First-principles data

Compound  Space group  Case  Functional  Remark  Result  experiment
Zr2Ru5ZnSi2  P4/mbm  -  r2SCAN meta-GGA  elastically unstable  C$_{11}$ 237 GPa; C$_{12}$ 249 GPa; C$_{13}$ 150 GPa; C$_{33}$ 323 GPa; C$_{44}$ 98.6 GPa; C$_{66}$ 121 GPa  -
LaScMgZn  P4mm  -  r2SCAN meta-GGA  -  unscreened Drude ħω_p 2.78 eV; lowest of the three principal unscreened plasma energies 2.62 eV; lowest bulk plasmon energy 11.58 eV; plasmonic FOM (−Re ε/Im ε) at 633 nm 0.43; solar energy absorption of an opaque layer 37 %; daylight transmittance of a 10 nm film 27 %  -
ZnFe$_{2}$Mo$_{2}$O$_{10}$  P3m1  -  r2SCAN+U  -  bulk modulus 100 GPa  -
MgRuGa  Pmmm  -  SG4  -  lowest ω$_{opt}$(Γ) (< 0 if imaginary) 142.1 cm^-1  -
Mg2MnSnO6  R3  -  r2SCAN+U  -  heat of formation -2.35 eV atom⁻¹  -
CdFeI$_{4}$  I$\bar{4}$  -  HSE06 hybrid DFT  -  calculated direct band gap 3.21 eV; calculated E$_{g}$^SOC 2.91 eV  -
Ca8Pt2Sn  C2/m  -  r2SCAN meta-GGA  -  average Ca Bader charge 1.19 e; average Pt Bader charge -3.38 e; average Sn Bader charge -2.78 e  -
ZnMnSiO$_{5}$  P$\bar{1}$  -  r2SCAN+U  -  d$_{NN}$(Si–O) 1.60 angstrom; d$_{NN}$(Mn–O) 1.85 angstrom; d$_{NN}$(Zn–O) 1.93 angstrom  -
Sn$_{2}$Sb$_{2}$Se$_{5}$  P$\bar{3}$m1  -  r2SCAN shifted to the HSE06 gap+SOC  -  calculated absorption edge offset above E$_{g}$ 0.18 eV; direct-transition absorption onset at α = 10 × 10⁴ cm⁻¹ 0.94 eV; α$_{dir}$(589 nm) 72 per μm; photovoltaic efficiency limit of a 0.5 μm film from direct optical transitions 4.1 %  -
Ag$_{2}$CdSiSeS$_{3}$  Cm  for T = 300 K  r2SCAN meta-GGA  -  phononic part of the thermal conductivity for heat flow along the crystallographic a axis 0.59 W/m·K; κ$_{lat}$ (b axis) 0.56 W/m·K; lattice thermal conductivity along [001] 0.51 W/m·K  -
AgSn$_{2}$Sb  R$\bar{3}$m  -  r2SCAN+rVV10  -  d$_{NN}$(Ag–Sn) 2.87 angstrom; d$_{NN}$(Sn–Sb) 3.04 angstrom  -
KZnAs  P$\bar{6}$m2  for T = 300 K  r2SCAN+rVV10  -  lattice thermal conductivity κ$_{L}$ 4.3 W/m·K; isotope-pure lattice thermal conductivity (LTC) 4.4 W/m·K; lattice thermal conductivity at a grain size of 100 nm 3.1 W/m·K; thermal diffusivity α (lattice only) 2.8 mm²/s; isochoric volumetric heat capacity 1.53 MJ/(m³ K); anharmonic phonon linewidth as a percentage of phonon frequency (weighted by heat capacity) 1.9  -
Mn$_{2}$Si  P4/nmm  -  r2SCAN meta-GGA  -  calculated density 6.38 g/cm3; energy relative to competing phases 228 meV/atom; cohesive energy per atom 3.83 eV atom⁻¹; total DOS at the Fermi energy 0.37 per eV per atom  Mn2Si (phase not stated): density = 6.2 g/cm³ (288 K)
Sm$_{2}$Pt$_{3}$Ge$_{5}$  Ibam  -  r2SCAN meta-GGA  -  elastic shear modulus 44 GPa  -
Y$_{0.5}$Gd$_{0.5}$AlO$_{3}$  Pnma  random solid solution  HSE06 hybrid DFT  -  calculated VBM–CBM gap 7.09 eV  -
Na$_{3}$CdSbSe$_{4}$  P2$_{1}$/c  -  r2SCAN+rVV10 shifted to the HSE06 gap  -  direct-transition absorption onset at α = 1 × 10⁴ cm⁻¹ 2.81 eV; calculated absorption edge offset above E$_{g}$ 0.23 eV; direct-transition absorption onset at α = 10 × 10⁴ cm⁻¹ 2.91 eV; α$_{dir}$(589 nm) 0.00 per μm; photovoltaic efficiency limit of a 0.5 μm film from direct optical transitions 6.2 %  -
YbAl3(BO3)4  R32  at 300 K  r2SCAN meta-GGA  -  frequency below which phonons contribute 50% of κ$_{L}$ 140 cm^-1; frequency below which phonons contribute 90% of κ$_{L}$ 333 cm^-1  -
(100) tetragonal Ba$_{2}$CaReO$_{6}$ surface  -  5.9 Å thin film  HSE06 hybrid DFT  -  calculated VBM–CBM gap 0.00 eV  -
Mg$_{2}$NiS$_{2}$O$_{2}$  Cmmm  -  PBEsol+U  -  net magnetization 0.22 μB per atom  -
Ta$_{2}$Si$_{3}$C$_{4}$Ge  R3m  6 GPa  HSE06 hybrid DFT  -  calculated VBM–CBM gap 0.00 eV  -
Mg$_{2}$Pt$_{2}$ZnIn  P$\bar{4}$m2  8 GPa  DFT-LDA  -  atomic volume 17.8 Å³/atom  -
Bi3TaO7  C2221  -  r2SCAN meta-GGA  -  Tr(ε$_{∞}$)/3 6.01  -
Bi$_{2}$Po$_{2}$Te  Pnma  -  r2SCAN+rVV10  -  atomic volume 36.8 Å³/atom  -
ZrRu(100) deposited on ferroelectric orthorhombic HfO$_{2}$(100)  -  -  r2SCAN+rVV10  this method failed a lab check: work of separation  W$_{sep}$ 2.51 J m⁻²  -
HgZnGeTe4  I-4  temperature: 600, bands: hse06, carriers: electrons, doping: 19  perturbation theory (r2SCAN)  -  electronic contribution to the dielectric constant as entered in AMSET 10.1  -
(001) La$_{5}$N$_{4}$F surface  Immm  half a plane of LaF termination above N  r2SCAN meta-GGA  -  E$_{surf}$ 0.76 J m⁻²  -
TlAg$_{2}$CdCl$_{8}$  P2/m  -  r2SCAN+rVV10  -  m$_{e}$* (DOS) 10 m0; effective DOS N$_{c}$ (T = 300 K) 8.1e+20 cm^-3; CB1–CB2 separation within the CBM spin channel 0.91 eV; m$_{h}$ 6.4 m0; hole density-of-states effective mass 9.7 m0; valence-band effective DOS at 300 K 7.6e+20 cm^-3  -
SrZn(CN$_{2}$)$_{2}$  Cmcm  -  r2SCAN meta-GGA  -  energy separation ΔE to the next valence band 0.06 eV  -
arsenic (As)  P$\bar{3}$m1  two-dimensional structure, 1 monolayer  r2SCAN+D3(BJ)  -  calculated minimum vertical band gap 2.454 eV  bulk As (Cmce): band gap = 0.29 eV (quoted from a scanning tunnelling study)
ZnCrTeO$_{6}$  P$\bar{3}$1c  -  r2SCAN meta-GGA  -  magnetic polarization J 0.24 T  -
ScRh3In2  P-3m1  -  r2SCAN meta-GGA  metallic, and in good metals electrons carry most of the heat  Pugh's ratio B/G 2.53; longitudinal wave velocity 5.08 km s⁻¹; speed of sound (transverse waves) 2.58 km s⁻¹; average sound velocity 2.90 km s⁻¹; Debye temperature 340 K; minimal lattice thermal conductivity (k$_{min}$) 0.88 W/m·K  -
Na$_{2}$ScSbSe$_{4}$  P2/m  -  r2SCAN+rVV10  -  energy separation ΔE to the next valence band 0.88 eV  -